First-principles data

Rb2AcLaSe4 (No. 10); hybrid DFT (HSE06) (remark: without LO-TO splitting); top zone-centre optical mode: 154 cm^-1
LaZnAl2Si (No. 107); DFT (r2SCAN); unit cell dimension a: 4.250 Å; unit-cell parameter c: 10.72 Å; theoretical density: 4.910 g/cm^3; average nearest-neighbour interatomic distance: 2.643 Å
GaAlO3 (R32), N on O's site, site 9e at 0.71 0 0.5; r2SCAN with HSE06 band edges (remark: further charges may be stable); number of unpaired electrons in the +3 charge state: 0.00; number of unpaired electrons in the +2 charge state: 1; number of unpaired electrons in the +1 charge state: 0.00; number of unpaired electrons in the 0 charge state: 1; number of unpaired electrons in the -1 charge state: 0.00
Mg2SeS (P-4m2); hybrid DFT (HSE06); calculated direct band gap: 3.81 eV; calculated band gap in the presence of spin-orbit coupling: 3.70 eV; theoretical density: 2.71 g/cm^3; energy above the convex hull of competing phases: 22 meV atom⁻¹
CaYAg2Ga4 (No. 38), uniaxially strained by -4.5% along [100], zero transverse strain; DFT (r2SCAN); calculated band-gap energy: 0.0 eV
Cu2CdSiTe2Se2 (No. 42), Mg on the Cu site, at the defect's most favorable μ limit; r2SCAN+rVV10 with HSE06 band edges; ΔH_f (E_F = E_VBM + E_g/2): 1.05 eV
orthorhombic YGe3(010)/rhombohedral Ni3S2(10-11); r2SCAN+rVV10; interfacial work of separation: 2.58 J m⁻²; shortest interatomic distance across the interface: 2.47 Å; V_CPD: -2.07 eV
Sc3TaO7 (No. 20), (011) surface; DFT (r2SCAN); valence band maximum below the vacuum level: 6.9 eV
NaMgH3 (No. 62), at 300 kelvin; DFT (r2SCAN); frequency ω at which the normalized cumulative κ_L of 100 nm grains reaches 50%: 94 cm^-1; frequency ω at which the normalized cumulative κ_L of 100 nm grains reaches 90%: 421 cm^-1
Cs2SrPb(CO3)TeF2 (No. 187); DFT (r2SCAN); bulk modulus K: 38 GPa
GdVO4 (No. 125), -1% axial strain in the [110] direction; HISS (remark: without LO-TO splitting); top zone-centre optical mode: 884 cm^-1 [experiment: unstrained GdVO4 (I41/a): highest zone-centre phonon = 830 cm⁻¹ (Raman)]
C23H28N2O5 (No. 5); r2SCAN + SOC; spin-orbit-induced spin splitting in the valence band: 0.00 meV; conduction band spin-splitting energy: 0.00 meV